the RPA on formation and cohesion (on r2SCAN's orbitals) gives L12 Cu<sub>3</sub>Au an E<sub>coh</sub> (RPA) of 3.35 eV atom⁻¹ and a RPA formation energy of -0.082 eV atom⁻¹. Measurements on it find a formation enthalpy of -29 kJ/mol (320 K). DFT (r2SCAN) gives AgTaS<sub>3</sub> (space group Cmcm) a shear modulus of 39 GPa and a Young's modulus (Y) of 102 GPa. r2SCAN+rVV10 gives C6H20FeN14O8 (space group P-1) an energy separation between the spin-up and spin-down valence band maxima of 1.48 eV and an energy separation between the spin-up and spin-down conduction band minima of 0.20 eV. DFT (r2SCAN) predicts that Mg<sub>4</sub>ZrTa<sub>3</sub>N<sub>8</sub> (space group R-3m) has a resistivity–mean free path product along the worst axis of 39.7 ×10⁻¹⁶ Ω m². r2SCAN+rVV10 predicts that HgAlBr<sub>4</sub> (space group P-1) has a hole eff. mass (5° from a) of 1.5 m_e, an effective hole mass at 15 degrees from the direction perpendicular to the a–c plane of 5.2 m_e and a m<sub>h</sub>* (3° from c*) of 7.4 m_e. DFT (r2SCAN) predicts that the Ni host with Fe solute at T = 600 K has a free energy change per solute atom on segregation from the bulk to grain boundaries of -0.107 eV, a ΔE<sub>seg</sub> (deepest site) of -0.100 eV and a ΔV per solute atom of 1.21 Å³. DFT (r2SCAN) predicts that CaScTiIr2 (space group I-4m2) has a plasma frequency ω<sub>p</sub> of 3.62 eV, a √⟨v_F²⟩ of 4.40 ×10⁵ m/s, a λ × ρ<sub>0</sub> of 17.3 ×10⁻¹⁶ Ω m², a lowest plasma frequency ω<sub>p</sub> of 2.92 eV, a largest principal value of ω<sub>p</sub> of 4.72 eV and a figure of merit ρλ along the optimal transport axis of 10.3 ×10⁻¹⁶ Ω m². hybrid DFT (HSE06) predicts that Hf<sub>5</sub>In (space group P-62m) (remark: doubtful: it includes the strain energy of another functional's geometry) has a formation energy from the elements of -0.07 eV atom⁻¹.